Simulation summary

cubic ordered Cd0.5Zn0.5 in Fd-3m by r2SCAN meta-GGA => volume 19 Å³/atom
hexagonal CdTe by GW (G0W0 from PBE) => computed band gap 1.4 eV [observed: CdTe (P63mc): band gap = 1.47 eV (film, UV-Vis absorption)]
YTiF6 in Immm by r2SCAN+U => computed least direct gap 1.85 eV
Li3OsO4 in Cmmm by r2SCAN meta-GGA => density 6.60 g/cm³, cohesive energy 4.77 eV/atom, states at Fermi level 0.32 per eV per atom
tetragonal ordered ZnS0.5Te0.5 in P-4m2, +2.4% biaxial strain in the (001) plane by HSE06@PBE => computed smallest direct gap 1.872 eV
trigonal Ca2H2(CN2) in P-3m1 by DD-r2SCANH => computed band gap 5.3 eV
tetragonal Ga2AlP3 in I-4m2 by DFT-LDA (remark: doubtful) => electron effective mass 0.35 m_e
trigonal Al3N2P in P3m1 by GGA-PBE => formation energy -0.8 eV/atom
monoclinic Ir3AsS4 in C2, no spin by r2SCAN meta-GGA => formation energy -0.5 eV/atom
Mn3Sb2 in P42/nmc by r2SCAN, averaged at 300 K => mean hole mass 1.05 mₑ
hexagonal ordered GaTe0.5Se0.5 in P63mc, free-standing 2D crystal, 3 layers by DFT-LDA => cleavage energy 0.2 J/m2
tetragonal HfZr2TiN4 in P4/mmm by GGA-PBEsol => lattice constant a 4.471 Å, lattice constant c 4.471 Å, density 8.636 g/cm³, mean distance to the nearest neighbour 2.236 Å
tetragonal RbIr2Sb2 in I4/mmm by isotropic Eliashberg theory in PBEsol => superconducting temperature by isotropic Eliashberg theory 0.2 K
hexagonal CsNiCl3 in P63/mmc by r2SCAN+rVV10 => magnetic moment 0.0 μB/atom
monoclinic Ga2SO2(SO4)2F2 in C2 by r2SCAN+rVV10 => volume 13 Å³/atom
tetragonal LuCuOSe in P4/nmm by HSE06 hybrid DFT => formation energy -2.1 eV/atom
YSBr in Pmmn, temperature: 300 by Boltzmann equation in r2SCAN+rVV10 => mean lattice thermal conductivity at 300 K by the Boltzmann equation in r2SCAN 3.56 W/(m K), lattice thermal conductivity in its worst direction at 300 K by the Boltzmann equation in r2SCAN 0.71 W/(m K), ratio of the lattice thermal conductivity in r2SCAN with dispersion forces at 300 K in the best direction to that in the worst 7.6, mean width of the phonons, as a share of their frequency, in r2SCAN with dispersion forces at 300 K 1.6 %, share of the lattice thermal conductivity that is tunnelling between modes at 300 K by the Boltzmann equation in r2SCAN 2 %
TlBiS2 in R-3m by PET-OMAD-S (machine-learned potential) (remark: without LO-TO splitting) => highest zone-center phonon 233 cm-1
tetragonal Th3PaO8 in P4/mmm by r2SCAN meta-GGA => density 10.12 g/cm³, cohesive energy 8.00 eV/atom, states at Fermi level 0.119 per eV per atom
SnSe containing 10^18.5 K atoms/cm³, grown at 700 °C and anion richness 1 (0 = anion-poor, 1 = anion-rich) by r2SCAN => log10 of the holes per cm³ 20.40, log10 of the compensating charge per cm³ 15.6, supersaturation -0.161 eV
L21 Ni2MnAl by r2SCAN meta-GGA => magnetic moment 1.0 μB/atom
LiNiFeV2O8 in P1 by r2SCAN+U => magnetic moment 0.0 μB/atom
rock salt YSb in Fm-3m by GGA-PBEsol => lattice constant a 6.119 Å, density 6.106 g/cm³, mean distance to the nearest neighbour 3.060 Å, mean distance from Sb to its 6 nearest neighbours 3.060 Å [observed: a = 6.163 Å (rock salt, powder XRD refinement), density = 5.97 g/cm³ (298 K)]
AcAgO2 in R-3m by G0W0 from r2SCAN => least direct gap by G0W0 from r2SCAN 4.32 eV, excess of the least direct gap over the band gap by G0W0 from r2SCAN 0.06 eV
monoclinic SrV2O6 in C2/m by r2SCAN, of the electrons alone => birefringence 0.223, refractive index 1.934
O3-NaScO2 in R-3m by r2SCAN meta-GGA => mass of the electrons' large polaron 2.324 mₑ, Fröhlich coupling α of the electrons 3.16, binding of the electrons' large polaron 253.7 meV, Fröhlich coupling α of the holes 3.63, binding of the holes' large polaron 290.2 meV
Gd4O4Se3 in Amm2 by GGA-PBE => computed band gap 1.1 eV [observed: Gd4O4Se3 (C2/m): band gap = 1.46 eV (powder, diffuse reflectance)]
rhombohedral LiLu2SbO6 in R3 by HSE06 hybrid DFT => computed band gap 5.3 eV
CuAu-ordered AgInSe2 in P-4m2 by r2SCAN+rVV10 => density 5.74 g/cm³, energy above competing phases 12 meV/atom, cohesive energy 3.29 eV/atom [observed: AgInSe2 (I-42d): cohesive energy = 3.122 eV per atom (heat of atomization); AgInSe2 (chalcopyrite, I-42d): density = 5.81 g/cm³ (X-ray)]
orthorhombic K2NaAlP2 in Ibam, temperature: 300 by Boltzmann equation in PET-MAD, on a structure that the potential relaxed and DFT didn't => share of the lattice thermal conductivity that is tunnelling between modes at 300 K by the Boltzmann equation in a learned potential 5 %, share of the heat-carrying phonons' scattering that is by four-phonon collisions at 300 K by the Boltzmann equation in a learned potential 9 %, free path beyond which half of the heat is carried at 300 K by the Boltzmann equation in a learned potential 21.6 nm
rhombohedral WO3 in R3c by r2SCAN meta-GGA => formation energy -2.3 eV/atom [observed: WO3 (P21/c): formation enthalpy = -842.5 kJ/mol (298 K, Kubaschewski thermochemical tables)]
rhombohedral Cr4Ge2O9 in R32, element: O by r2SCAN+U => mean binding energy of O in the voids 2.84 eV per atom, swelling on filling with O 11.2 %, energy above rivals once filled with O 28 meV per atom